Rubidium (Rb) has an atomic electron affinity of 0.49 eV.

The measured atomic electron affinity of strontium (Sr) is 0.052 eV.

Yttrium (Y)'s atomic electron affinity is 0.31 eV.

Zirconium (Zr) has an atomic electron affinity of 0.43 eV.

Tables give the atomic electron affinity of niobium (Nb) as 0.92 eV.

Tables give the atomic electron affinity of molybdenum (Mo) as 0.75 eV.

What is the atomic electron affinity of ruthenium (Ru)? It is 1.05 eV.

The atomic electron affinity of rhodium (Rh) is 1.14 eV.

Tables give the atomic electron affinity of palladium (Pd) as 0.56 eV.

Silver (Ag) has an atomic electron affinity of 1.30 eV.